Simulation summary

Cs3HgCd2P3 (Pmmn) was studied in HSE06 hybrid DFT, where its theoretical least direct gap equals 0.72 eV.
ordered MnSe$_{0.5}$S$_{0.5}$ (Pmmn, #59) was studied in HSE06 hybrid DFT, where its theoretical least direct gap equals 2.05 eV.
Within HSE06 hybrid DFT, LuAuS2 (R-3m) is found to have a theoretical least direct gap of 3.59 eV.
Within HSE06 hybrid DFT, Na$_{2}$LiBe$_{2}$F$_{7}$ (P-42$_{1}$m, #113) is found to have a theoretical least direct gap of 9.73 eV.
Within HSE06 hybrid DFT, Tl$_{2}$InBr$_{3}$ (Cmcm, #63) is found to have a theoretical least direct gap of 2.19 eV.
Within r2SCAN meta-GGA, Pt$_{2}$O$_{3}$F$_{2}$ (C2/m, #12) is found to have a theoretical least direct gap of 0.30 eV.
Within HSE06 hybrid DFT, Lu$_{3}$AuO$_{6}$ (C2/m, #12) is found to have a theoretical least direct gap of 3.46 eV.
Within HSE06 hybrid DFT, α-caesium tin iodide is found to have a theoretical least direct gap of 0.66 eV.
Ba2DySbO6 (Fm-3m) was studied in HSE06 hybrid DFT (remark: 4f levels left out), where its theoretical least direct gap equals 5.87 eV. When it is measured, the band gap is 4.52 eV (UV-Vis reflectance).
Within HSE06 hybrid DFT, NaCrSe$_{2}$ (R-3m, #166) is found to have a theoretical least direct gap of 2.09 eV.
Within r2SCAN meta-GGA, OsSbP (P2$_{1}$/c, #14) is found to have a theoretical least direct gap of 0.75 eV.
copper iron disulfide (CuFeS$_{2}$) (P-4m2, #115) was studied in HSE06 hybrid DFT, where its theoretical least direct gap equals 1.64 eV. Measurements on CuFeS2 (I-42d) find a smallest direct gap of 0.76 eV (film, spectroscopic ellipsometry).
Within HSE06 hybrid DFT, ScInO$_{3}$ (R-3, #148) is found to have a theoretical least direct gap of 5.09 eV.
Within HSE06 hybrid DFT, SbAsSe$_{3}$ (R3m, #160) is found to have a theoretical least direct gap of 0.84 eV.
Within HSE06 hybrid DFT, ThSbSe$_{2}$ (P-3m1, #164) is found to have a theoretical least direct gap of 1.48 eV.
Rb2NaAlBi2 (Ibam) was studied in HSE06 hybrid DFT, where its theoretical least direct gap equals 1.06 eV.
Tl$_{2}$Pd$_{3}$Se$_{4}$ (Fmmm, #69) was studied in HSE06 hybrid DFT, where its theoretical least direct gap equals 0.71 eV.
Ba2CaBr6 (P-62m) was studied in r2SCAN+rVV10, where its theoretical least direct gap equals 3.80 eV.
Within HSE06 hybrid DFT, Sr$_{2}$SnI$_{6}$ (R-3m, #166) is found to have a theoretical least direct gap of 2.79 eV.
stannite Cu2MnSnS4 (I-42m) was studied in HSE06 hybrid DFT, where its theoretical least direct gap equals 1.29 eV. In experiments on it, the band gap is 1.59 eV (stannite, direct).
Within HSE06 hybrid DFT, Ba2CaHgO4 (P4/mmm) is found to have a theoretical least direct gap of 2.34 eV.
Within r2SCAN meta-GGA, AlHTe (Immm, #71) is found to have a theoretical least direct gap of 2.76 eV.
La2Si6O15 (R-3c) was studied in HSE06 hybrid DFT, where its theoretical least direct gap equals 6.95 eV.
NaB$_{2}$AsO$_{6}$ (C2/c, #15) was studied in r2SCAN meta-GGA, where its theoretical least direct gap equals 2.78 eV.